Simulation summary

r2SCAN meta-GGA predicts that orthorhombic rubidium silver manganese selenide (RbAgMnSe2) (No. 67) has an AFM ordering temperature (T_N) of 202 K, a molecular-field ordering temperature of 855 K, a Curie-Weiss temperature θ_CW of -899 K, a spin-wave bandwidth of 91 meV, a highest magnon speed of 42 km/s and a lowest magnon velocity of 11 km/s.

r2SCAN meta-GGA gives KNa2FeO3 (Pnma) an AFM ordering temperature (T_N) of 96 K, a molecular-field ordering temperature of 806 K, a Curie-Weiss temperature θ_CW of -799 K, a spin-wave bandwidth of 88 meV, a highest magnon speed of 41 km/s and a lowest magnon velocity of 3.9 km/s.

r2SCAN+U predicts that Mg2CoWO6 (P21/c) has an AFM ordering temperature (T_N) of 15 K, a molecular-field ordering temperature of 21 K, a Curie-Weiss temperature θ_CW of -27 K, a spin-wave bandwidth of 4.1 meV, a highest magnon speed of 2.7 km/s and a lowest magnon velocity of 2.0 km/s.

r2SCAN meta-GGA gives orthorhombic intermetallic NbCoPd (No. 63) an AFM ordering temperature (T_N) of 399 K, a molecular-field ordering temperature of 511 K, a Curie-Weiss temperature θ_CW of -242 K, a spin-wave bandwidth of 289 meV, a highest magnon speed of 87 km/s and a lowest magnon velocity of 65 km/s.

r2SCAN meta-GGA predicts that tetragonal Ca3Cl2Cu2O4 (No. 139) has an AFM ordering temperature (T_N) of 262 K, a molecular-field ordering temperature of 439 K, a Curie-Weiss temperature θ_CW of -308 K, a spin-wave bandwidth of 548 meV and a highest magnon speed of 170 km/s.

r2SCAN+U predicts that tetragonal As2MnO8Zr (No. 119) has an AFM ordering temperature (T_N) of 7.8 K, a molecular-field ordering temperature of 14 K, a Curie-Weiss temperature θ_CW of -18 K, a spin-wave bandwidth of 1.7 meV, a highest magnon speed of 1.2 km/s and a lowest magnon velocity of 0.17 km/s.

Measurements on CoNb2O6 (Pbcn) find a Néel temperature of 2.95 K (into an incommensurate spin-density wave). r2SCAN+U gives CoNb2O6 (C2/m) an AFM ordering temperature (T_N) of 22 K, a molecular-field ordering temperature of 33 K, a Curie-Weiss temperature θ_CW of -25 K, a spin-wave bandwidth of 7.1 meV, a highest magnon speed of 3.9 km/s and a lowest magnon velocity of 1.7 km/s.

r2SCAN+U predicts that monoclinic zinc nickel aluminum oxide (ZnNiAlO4) (No. 15) has an AFM ordering temperature (T_N) of 46 K, a molecular-field ordering temperature of 57 K, a Curie-Weiss temperature θ_CW of 44 K, a spin-wave bandwidth of 52 meV, a highest magnon speed of 6.2 km/s and a lowest magnon velocity of 4.1 km/s.

r2SCAN meta-GGA predicts that Ca4FeGa3O10 (P21/c) has an AFM ordering temperature (T_N) of 51 K, a molecular-field ordering temperature of 114 K, a Curie-Weiss temperature θ_CW of -108 K, a spin-wave bandwidth of 12 meV and a highest magnon speed of 7.2 km/s.

r2SCAN meta-GGA predicts that trigonal calcium osmium oxide (CaOs2O6) (No. 162) has an AFM ordering temperature (T_N) of 331 K, a molecular-field ordering temperature of 788 K, a Curie-Weiss temperature θ_CW of -1040 K, a spin-wave bandwidth of 159 meV, a highest magnon speed of 57 km/s and a lowest magnon velocity of 13 km/s.

r2SCAN meta-GGA gives triclinic lithium titanium vanadium oxide (Li2TiV2O6) (No. 2) an AFM ordering temperature (T_N) of 113 K, a molecular-field ordering temperature of 329 K, a Curie-Weiss temperature θ_CW of -98 K, a spin-wave bandwidth of 122 meV and a highest magnon speed of 28 km/s.

r2SCAN meta-GGA predicts that tetragonal intermetallic Ti2FeIn (No. 123) (remark: With all its spins parallel, the crystal lies 20 meV per spin above this order in r2SCAN, which is far more than in the model. So its spins don't follow the model, and none of these values can be relied on) has an AFM ordering temperature (T_N) of 629 K, a molecular-field ordering temperature of 977 K, a Curie-Weiss temperature θ_CW of 919 K and a spin-wave bandwidth of 350 meV.